Simulation summary

SrCaPb [Pnma] | HSE06 | calculated direct band gap 0.63 eV | mass density 5.15 g/cm³ | E$_{compound}$ − E$_{competing}$ phases -32 meV per atom
Fe2O2(CO3) [Cmm2] | GGA-PBE | calculated direct band gap 1.35 eV
NbSeCl3 [P2/c] | HSE06 | calculated direct band gap 1.96 eV
trigonal Ca$_{2}$H$_{2}$O [P$\bar{3}$m1, no. 164] | HSE06+D3 | calculated direct band gap 5.06 eV | mass density 2.61 g/cm³ | E$_{compound}$ − E$_{competing}$ phases 68 meV per atom
Rb4Cd5O7 [C2/c] | HSE06 | calculated direct band gap 2.02 eV
tetragonal BaLaLiO$_{6}$W [I$\bar{4}$, no. 82] | HSE06 | calculated direct band gap 4.73 eV | mass density 7.23 g/cm³
monoclinic SiO$_{2}$ (silicon dioxide) [C2/m, no. 12] | r²SCAN+rVV10 | calculated direct band gap 6.36 eV; vs measured: SiO2 (P42/mnm): optical gap 8.75 eV (single crystal, 290 K, optical absorption threshold)
tetragonal Be$_{5}$Se$_{2}$Te$_{3}$ [I$\bar{4}$m2, no. 119] | HSE06 | calculated direct band gap 2.67 eV | calculated electronic band gap E$_{g}$ with SOC included 2.33 eV
tetragonal AgBaLiS$_{2}$ [I$\bar{4}$m2, no. 119] | HSE06 | calculated direct band gap 2.27 eV
huntite (C$_{4}$CaMg$_{3}$O$_{12}$) | r²SCAN | calculated direct band gap 5.70 eV
orthorhombic F$_{4}$FeLi [Pbcn, no. 60] | r²SCAN+U | calculated direct band gap 3.96 eV
tetragonal CuAlCl$_{4}$ (cuprous aluminum chloride) [I$\bar{4}$, no. 82] | HSE06 | calculated direct band gap 4.76 eV; vs measured: CuAlCl4 (P-42c): optical gap 4.39 eV (powder, diffuse reflectance)